Calculated properties

r2SCAN predicts that Ba2Zn5Si3 [P4mm, #99] has a reflectance (450 nm) of 55 %, a reflectance (550 nm) of 52 %, a reflectance (633 nm) of 50 % and a reflectance (650 nm) of 50 %.

G0W0@HSE06 predicts that NdScO3 [Pnma, #62] (r2SCAN-optimized structure) (remark: 4f levels left out) has a calculated least direct gap of 7.38 eV. As measured, NdScO3 (Pnma) has an optical gap of 5.52 eV (extrapolated as a direct edge, at an unstated temperature, by spectroscopic ellipsometry, on a film).

Stillinger-Weber (force field) gives 18R-ZnS [R3m] a volume of 19.8 Å³/atom. Measurements on ZnS (P63mc) find a volume of 19.81 Å³/atom (diffraction).

r2SCAN + SOC gives RbPbLaBr6 [P-31c] a r2SCAN gap with the coupling of 3.69 eV.

HSE06 predicts that Au4In7Sb [P-43m] has a formation energy of -0.24 eV/atom.

HSE06 predicts that a neutral vacant calcium site (site 2 of 2) in Ca2MnSnSe4 [P2/m, #10] (32 atoms/cell) (remark: doubtful: the moment doesn't fit the electron count, so bands are partly filled on this k-mesh) has a calculated widest gap near the Fermi level of 1.899 eV, a calculated gap between filled and empty levels of 0.000 eV, a net spin moment of the cell of 19 μB and a largest spin moment on one atom of 4.557 μB.

r2SCAN predicts that BaBiO2I [Cmcm, #63] (temp. 300 K) has a frequency below which heat is carried in 100 nm grains (50%) of 49 cm-1 and a frequency below which heat is carried in 100 nm grains (90%) of 321 cm-1.

optPBE-vdW predicts that KIO3 [R3c] has a volume of 18.2 Å³/atom. In experiments on KIO3 (P1), the volume is 17.76 Å³/atom (diffraction).

r2SCAN gives Na2HF [R-3m, #166] a volume of 12.8 Å³/atom.

SevenNet-0 (machine-learned potential) predicts that CaPt6B2 [P6/mmm, #191] has a lowest optical phonon at the zone centre (negative if imaginary) of 60.50 cm⁻¹.

r2SCAN+rVV10 gives CuInTe2 [Pmn21, #31] a states at Fermi level with spin-orbit coupling of 0.00 per eV per atom.

r2SCAN with HSE06 band edges predicts that a fluorine-on-sulfur substitution in rock-salt CdS (optimal growth conditions for forming the defect) has a formation energy with Fermi level in mid gap of -0.54 eV.

r2SCAN+rVV10 predicts that tetragonal BiOI has a rms displacement along one axis at 0 K (Bi) of 0.034 Å, a rms displacement along one axis at 0 K (O) of 0.058 Å and a rms displacement along one axis at 0 K (I) of 0.043 Å.

optB86b-vdW gives AuSe2 [P2/c, #13] a formation energy of -0.03 eV/atom.

r2SCAN predicts that Ta5GaGe2 [I4/mcm, #140] has a plasma frequency of 2.97 eV, a rms Fermi velocity of 2.95 ×10⁵ m/s, a resistivity times mean free path of 18.0 ×10⁻¹⁶ Ω m², a lowest plasma frequency of 2.72 eV, a highest plasma frequency of 3.40 eV and a resistivity times mean free path along best axis of 14.2 ×10⁻¹⁶ Ω m².

r2SCAN gives ordered MnAs0.5P0.5 [Pmma, #51] a volume of 16.1 Å³/atom.

Stillinger-Weber (force field) gives Cd2HgSe2Te [P3m1, #156] a shear modulus (Hill average) of 22.73 GPa, a Young's modulus (Hill average) of 58.92 GPa, an elastic constant C11 of 78.63 GPa, an elastic constant C12 of 31.67 GPa, an elastic constant C13 of 31.31 GPa and an elastic constant C33 of 87.26 GPa.

HSE06 gives Tl2MnBr3F [Immm, #71] a calculated band gap of 2.77 eV.

HSE06 predicts that CdZn3STe3 [Amm2, #38] has a calculated band gap of 1.65 eV.

SOGGA gives TiTaMo4 [Cmmm, #65] a density of states within about 0.4 eV of the Fermi level of 0.655 states/eV per atom.

PBEsol predicts that Ga3NPAs [P3m1] (at 5 GPa) has a volume of 17.0 Å³/atom.

LC-ωPBE predicts that high-temperature GeS2 (geometry from r2SCAN plus rVV10 nonlocal correlation) has a calculated band gap of 8.60 eV. When GeS2 (amorphous) is measured, the optical gap is 3.07 eV.

r2SCAN predicts that Rb2BaP2O6 [C2/m, #12] has a field gradient Vzz (Rb) of 2.36 ×10²¹ V/m², a field gradient's asymmetry (Rb) of 0.21, a quadrupole coupling size (Rb) of 7.63 MHz, a highest NQR line (Rb) of 3.84 MHz, a field gradient Vzz (Ba) of -3.57 ×10²¹ V/m² and a field gradient's asymmetry (Ba) of 0.29.

r2SCAN predicts that Na4Zn2GeSi [Amm2] has an electrons per atom (filled shells, Zn 3d) of 10, a band centre from the Fermi level (filled shells, Zn 3d) of -7.52 eV, an electrons per atom (filled shells, Ge 4s) of 1.7, a band centre from the Fermi level (filled shells, Ge 4s) of -7.96 eV, an electrons per atom (filled shells, Ge 4p) of 4.0 and a band centre from the Fermi level (filled shells, Ge 4p) of -1.72 eV.

PBEsol gives MgAg2SnSe4 [I-42m, #121] a volume of 26.7 Å³/atom.

r2SCAN+U predicts that VSbO2 [C2/m] has a formation energy of -1.71 eV/atom.

r2SCAN with HSE06 band edges gives Sn on Bi's site in RbBiCr4O14 [P21/c] (in equilibrium with the phases into which the crystal would decompose) a formation energy with Fermi level at valence band top (charge 0) of 1.99 eV and a formation energy with Fermi level at valence band top (charge -1) of 4.80 eV.

r2SCAN predicts that a (213)-oriented surface of MgPd2Ag [I4/mmm, #139] has a work function of 4.26 eV.

HSE06 predicts that VNi6Bi [P4/mmm, #123] (-3% biaxial strain parallel to (001)) has a lowest optical phonon at the zone centre (negative if imaginary) of -50.93 cm⁻¹.

TASK gives BaAl2Se4 [Cccm, #66] a hole mass (harmonic mean over directions) of 0.851 m_e.

r2SCAN predicts that Sr2AgAu3Zn4 [P-4m2, #115] has an elastic constant (C11) of 92.0 GPa, an elastic constant (C12) of 48.6 GPa, an elastic constant (C13) of 70.8 GPa, an elastic constant (C33) of 79.0 GPa, an elastic constant (C44) of 21.8 GPa and an elastic constant (C66) of 8.4 GPa.

r2SCAN+U+rVV10 gives RbMnGeBr5 [C2/c] an electron mass (at 6° from c) of 0.68 m_e, an electron mass (at 6° from the normal to the bc plane) of 1.9 m_e and an electron mass (along b) of 2.9 m_e.